r²SCAN+rVV10 shifted to the HSE06 gap run on TlCaSbI6 [P312] finished: theoretical offset of the absorption onset above the band gap = 0.32 eV, absorption threshold for vertical transitions at α = 10 μm⁻¹ = 2.99 eV, optical absorption coefficient for vertical transitions at a wavelength of 589 nm = 0.00 per μm, ideal PCE at 0.5 μm absorber thickness (direct transitions only) = 5.8 %
r²SCAN with HSE06 band edges run on beta-SbO2 [C2/c], interstitial H finished: unpaired electron count at charge +1 = 0.00, unpaired electron count at charge 0 = 1, unpaired electron count at charge -1 = 0.00
r²SCAN+rVV10 run on Ba3Sr2LaTe6 [C2/m] finished: volume = 39 A^3/atom
r²SCAN+rVV10 run on AuSb4 [P21/c] finished: nearest-neighbour bond length d(Au–Sb) = 2.78 Å, distance between nearest antimony atoms = 2.88 Å
GW (G₀W₀@PBEsol) run on calcium tellurite (CaTeO3) [P21/c] finished: theoretical min. direct gap = 5.096 eV
r²SCAN+rVV10 run on C16H20Cl2FeMnN6O2 [P-1] finished: absolute value of the nuclear quadrupole coupling constant of chlorine = 9.80 MHz, highest Cl NQR frequency = 5.04 MHz
r²SCAN shifted to the HSE06 gap run on strontium carbonate (SrCO3) [P21/m] finished: refractive index n for 589 nm light polarised at 21° to the c axis = 1.51, index of refraction for b-polarized light (589 nm) = 1.69, index of refraction at 39° to the a-axis for a wavelength of 589 nm = 1.70 [expt.: SrCO3 (aragonite type, Pnma): refractive index 1.62 (average over the principal directions)]
hybrid DFT (HSE06) run on Ba3SrTi4O12 [I4mm], Ti 2p3/2 level finished: electron binding energy with the valence band edge Ev taken as zero = 455.54 eV
rVV10 run on Cd2Hg3ZnS6 [Cm], at 2 GPa finished: theoretical min. direct gap = 0.158 eV
DFT-PBEsol run on HfPtNiZn [F-43m], -1% biaxial strain in the (111) plane finished: volume = 15 A^3/atom
GW (G₀W₀@r²SCAN) run on Bi3InS6 [R3m] finished: theoretical band gap Eg = 1.5 eV
DFT (r2SCAN) run on Sr9Pb3N2 [P-3m1] finished: interstitial electron count per f.u. = 0.42
DFT (r2SCAN) run on AgTaS3 [P-1] finished: net magnetization = 0.0 μB/atom
DFT (LDA) run on BeCN2 [I-4m2] finished: G_Hill = 34.01 GPa, Young's modulus E in the Hill approximation = 93.96 GPa, elastic stiffness coefficient c11 = 226.0 GPa, elastic stiffness coefficient c12 = 10.14 GPa, elastic stiffness coefficient c13 = 90.81 GPa
r²SCAN+rVV10 run on Ba2RhZnN [P4/mmm] finished: ρλ figure of merit along the worst transport axis = 19.8 ×10⁻¹⁶ Ω m²
r²SCAN + spin-orbit coupling run on thenardite (Na2SO4) [Fddd], holes (remark: The holes are so heavy that they may hop rather than move in bands, which the calculation assumes) finished: peak thermoelectric power factor per relaxation time at 300 K = 14 ×10¹⁰ W/(m K² s), peak thermoelectric power factor per relaxation time at 600 K = 15 ×10¹⁰ W/(m K² s), peak thermoelectric power factor per relaxation time at 900 K = 15 ×10¹⁰ W/(m K² s)
DFT (r2SCAN) run on Mg2Cu3Al2 [R-3m] finished: n(Cu 3d) per atom summed over filled states = 9.8, band center ε_3d − EF of occupied Cu states = -3.88 eV, n(Al 3p) per atom summed over filled states = 2.9, band center ε_3p − EF of occupied Al states = -3.71 eV
r²SCAN+rVV10 run on Tl2Mn2InSe6 [C2/m] finished: ρλ figure of merit along the worst transport axis = 95.7 ×10⁻¹⁶ Ω m², spin polarization of the current = 94 %
hybrid DFT (HSE06) run on CaMg2Ni2 [I4/mmm] (remark: without LO-TO splitting) finished: maximum zone-center phonon frequency (no LO-TO splitting) = 309 cm^-1
DFT-PBEsol run on L12 tantalum trialuminide finished: volume = 16 A^3/atom [expt.: TaAl3 (I4/mmm): volume 15.75 Å³/atom (293 K, diffraction)]
r²SCAN+rVV10 run on HgAsP [C2] finished: elastic constant C44 = 4.1 GPa, elastic constant C55 = 15.1 GPa, elastic constant C66 = 8.4 GPa, elastic constant C15 = -1.0 GPa, elastic constant C25 = -1.3 GPa, elastic constant C35 = 0.1 GPa
DFT (r2SCAN) run on Ca2AgAu3Sn4 [P-4m2] finished: unscreened plasma energy of the conduction electrons = 5.24 eV, minimum unscreened plasma energy over polarizations = 5.17 eV, lowest-energy plasmon = 12.03 eV, localised surface plasmon Q factor (−ε1/ε2) for 633 nm light = 0.14, absorptance averaged over the solar spectrum in the opaque limit = 38 %, visible transmittance T_vis at a film thickness of 10 nm = 34 %
r²SCAN shifted to the HSE06 gap run on KTlBa2F8 [P2/m] finished: absorption threshold for vertical transitions at α = 1 μm⁻¹ = 5.23 eV, theoretical offset of the absorption onset above the band gap = 0.49 eV, absorption threshold for vertical transitions at α = 10 μm⁻¹ = 6.18 eV, optical absorption coefficient for vertical transitions at a wavelength of 589 nm = 0.00 per μm, ideal PCE at 0.5 μm absorber thickness (direct transitions only) = 0.0 %
hybrid DFT (HSE06) run on CsBi2F7 [Cmmm], at 2.5 GPa finished: theoretical band gap Eg = 4.9 eV
r²SCAN+rVV10 with HSE06 band edges run on P21/c La2SiO5(10-1) on Fd-3m Si(111), fit 2 finished: band offset VBM(film) − VBM(substrate) = -3.34 eV, band offset CBM(film) − CBM(substrate) = 1.78 eV
DFT (r2SCAN) run on LaInGe [P3m1] finished: electric field gradient Vzz at La = 6.37 ×10²¹ V/m², La-site field-gradient asymmetry parameter = 0.00, absolute value of the nuclear quadrupole coupling constant of lanthanum = 31.7 MHz, highest La NQR frequency = 6.80 MHz, electric field gradient Vzz at In = -7.24 ×10²¹ V/m², In-site field-gradient asymmetry parameter = 0.00
a fit to the RPA's screening (on r²SCAN's bands) run on Zn2GaTaN4 [I-42m] finished: screening wave vector = 1.42 Å⁻¹
hybrid DFT (HSE06) run on lithium metaplumbate (Li2PbO3) [C2/c] finished: theoretical smallest direct gap = 2.48 eV, theoretical Eg (with SOC) = 2.28 eV, theoretical smallest direct gap including spin–orbit coupling (SOC) = 2.48 eV
DFT (r2SCAN) run on Ce4C2Cl5 [Immm] finished: volume = 24 A^3/atom
DFT (r2SCAN) run on ZrPdCuSi2 [I-4m2], isolated Ga solute atom (remark: it replaces Si; with a chemical potential of -0.35 eV for the replaced atom) finished: solution enthalpy referenced to the pure solute element = 0.02 eV
r²SCAN+rVV10 run on C34H20F4O2 [P-1] finished: elastic constant C24 = 3.8 GPa, elastic constant C25 = 6.3 GPa, elastic constant C26 = 6.1 GPa, elastic constant C34 = 5.8 GPa, elastic constant C35 = -8.9 GPa, elastic constant C36 = -5.1 GPa
DFT (r2SCAN) run on Zr3VCN [Imm2] finished: mean density of states in a window of roughly ±0.2 eV centred on EF = 0.506 states/eV per atom